DFT results

When rhombohedral Rb2CdU3S8 in R3m is calculated with r2SCAN+rVV10, the saturation magnetisation μ_0M_s is 0.16 T.
When MgFeRhPd in F-43m is calculated with DFT (r2SCAN), the saturation magnetisation μ_0M_s is 0.85 T and the spin polarization at the Fermi level is -76 %.
When orthorhombic AmIBr in Pnma is calculated with r2SCAN+rVV10, the saturation magnetisation μ_0M_s is 0.87 T.
We ran DFT (r2SCAN) on orthorhombic Sr6Ga5 in Immm and found that its saturation magnetisation μ_0M_s is 0.034 T and its spin polarization at the Fermi level is -76 %.
We ran DFT (r2SCAN) on CuMnS2 in I-42d and found that its saturation magnetisation μ_0M_s is 0.62 T and its spin polarization at the Fermi level is 100 %.
We ran DFT (r2SCAN) on tetragonal CrMnPd4Ga2 in P4/mmm and found that its saturation magnetisation μ_0M_s is 0.039 T and its spin polarization at the Fermi level is 6 %.
We ran DFT (r2SCAN) on hexagonal Zr2Ta3Fe in P63/mmc and found that its saturation magnetisation μ_0M_s is 0.020 T and its spin polarization at the Fermi level is 12 %.
When tetragonal ordered MnCoNiIn0.5Ga0.5 in P-4m2 is calculated with DFT (r2SCAN), the saturation magnetisation μ_0M_s is 1.18 T and the spin polarization at the Fermi level is 46 %.
We ran DFT (r2SCAN) on orthorhombic SrHf2F11 in Ibam and found that its saturation magnetisation μ_0M_s is 0.052 T and its spin polarization at the Fermi level is -100 %.
We ran DFT (r2SCAN) on monoclinic Cu2NpSb2O4Se2 in C2/m and found that its saturation magnetisation μ_0M_s is 0.19 T.
When tetragonal Hf2VNi9 in P4/mmm is calculated with DFT (r2SCAN), the saturation magnetisation μ_0M_s is 0.10 T and the spin polarization at the Fermi level is 87 %.
When monoclinic Tl2Pu2HfSe6 in C2/m is calculated with r2SCAN+rVV10, the saturation magnetisation μ_0M_s is 0.35 T.
We ran r2SCAN+U on rhombohedral Cs2KVF6 in R-3m and found that its saturation magnetisation μ_0M_s is 0.13 T.
We ran r2SCAN+rVV10 on monoclinic K2TlNpBr6 in P21/c and found that its saturation magnetisation μ_0M_s is 0.13 T.
We ran r2SCAN+rVV10 on triclinic ordered K0.5Na0.5NpBr4 in P-1 and found that its saturation magnetisation μ_0M_s is 0.22 T.
We ran DFT (r2SCAN) on UAuSb2 in P4/nmm and found that its saturation magnetisation μ_0M_s is 0.31 T and its spin polarization at the Fermi level is 64 %. In experiments on UAuSb2 (P4/nmm), the saturation moment per atom is 0.2 μB (1.9 K, spontaneous magnetization).
When Sc2Cu2Ga in Immm is calculated with DFT (r2SCAN), the saturation magnetisation μ_0M_s is 0.085 T and the spin polarization at the Fermi level is 12 %.
We ran DFT (r2SCAN) on orthorhombic TiFe6Ga in Cmmm and found that its saturation magnetisation μ_0M_s is 1.58 T and its spin polarization at the Fermi level is -7 %.
When monoclinic KLiPuBr5 in C2/c is calculated with r2SCAN+U, the saturation magnetisation μ_0M_s is 0.20 T.
When monoclinic KCu4F8 in C2/m is calculated with DFT (r2SCAN), the saturation magnetisation μ_0M_s is 0.16 T and the spin polarization at the Fermi level is -100 %.
We ran DFT (r2SCAN) on monoclinic Eu3Zr(PO4)4 in Cm and found that its saturation magnetisation μ_0M_s is 0.75 T and its spin polarization at the Fermi level is 100 %.
We ran DFT (r2SCAN) on hexagonal Gd2Ni12As7 in P-6 and found that its saturation magnetisation μ_0M_s is 0.004 T and its spin polarization at the Fermi level is -5 %.
When tetragonal CoIr4Ga3 in I4/mmm is calculated with DFT (r2SCAN), the saturation magnetisation μ_0M_s is 0.27 T and the spin polarization at the Fermi level is 22 %.
When La8CoNi2 in C2/m is calculated with DFT (r2SCAN), the saturation magnetisation μ_0M_s is 0.008 T and the spin polarization at the Fermi level is 5 %.